Compound; Symmetry; Case; Method; Computed band gap Eg [eV]; measured
Co2Sn3Te3; R-3, No. 148; -; HSE06; 1.07; -
CdHg2ZnTe4; Cm; -; r²SCAN; 0.23; -
CaTiSiO5; C2/c; -; PBE0; 5.50; -
Mn5SnO8; I-4m2; -; HSE06; 0.00; -
CaPt2AlGa; P4/nmm; on the lattice of CaPt2AlSi; HSE06; 0.00; -
Sr3(BO3)As; P63/mmc; -; r²SCAN; 2.47; -
Hg3S6Se2Zn5; P3m1, No. 156; +1.6% (0001) biaxial strain; r2SCANh; 0.85; -
K2Ti(O2)F4·H2O; P21/c, No. 14; -; HSE06; 4.51; -
MnS2; R-3m, No. 166; (0001) biaxial strain, ε∥ = +3.6%, ε⊥ = 0; r2SCAN+rVV10; 0.32; unstrained MnS2 (Pa-3): band gap = 2.0 eV (approximate value quoted from Zhou et al.)
K2BaSb2; R-3m; -; HSE06+D3; 0.34; -
InGaAl5As7; R3m; on the lattice of InGaAl5P7; DD-r2SCANH; 1.56; -
ordered Ge0.5Si0.5; P-3m1, No. 164; -; r²SCAN; 0.40; Ge0.5Si0.5 (alloy, amorphous): optical gap = 1.45 eV (film, hydrogenated a-Si,Ge:H, about 50 at.% Ge, glow discharge, Tauc plot)